Reported measurements

In the laboratory, In2S3 (β, tetragonal, spinel type, I41/amd, 80 atoms per cell) shows a volume of the unit cell of 1880 Å³.
According to lab measurements, NbCr2 (Fd-3m, 24 atoms per cell, polycrystal, powder X-ray diffraction) has a volume of the unit cell of 342 Å³.
According to lab measurements, Cd2CuP2O8 (P-1, 13 atoms per cell, 295 K, diffraction) has a volume of the unit cell of 163 Å³.
According to lab measurements, HoIr2 (Fd-3m, 24 atoms per cell, diffraction) has a volume of the unit cell of 422 Å³.
According to lab measurements, Li2SiF6 (trigonal, P321, 27 atoms per cell, X-ray diffraction) has a volume of the unit cell of 267 Å³.
According to lab measurements, Na2Cu3Si4O12 (Pnma, 84 atoms per cell, diffraction) has a volume of the unit cell of 1040 Å³.
According to lab measurements, Ba5Tm8Zn4O21 (I4/m, 76 atoms per cell, diffraction) has a volume of the unit cell of 1060 Å³.
In the laboratory, Ba2LaAg5S6 (C2/m, Z = 2, diffraction) shows a volume of the unit cell of 657 Å³.
In the laboratory, ZrC (fcc, Fm-3m, Z = 4) shows a volume of the unit cell of 103 Å³.
According to lab measurements, YbBr3 (FeCl3 type, R-3, hexagonal axes, Z = 6) has a volume of the unit cell of 807 Å³.
In the laboratory, LiI (rock-salt, Fm-3m, Z = 4) shows a volume of the unit cell of 219 Å³.
In the laboratory, Tl2Ba2Ca3Cu4O12 (I4/mmm, 46 atoms per cell) shows a volume of the unit cell of 622 Å³.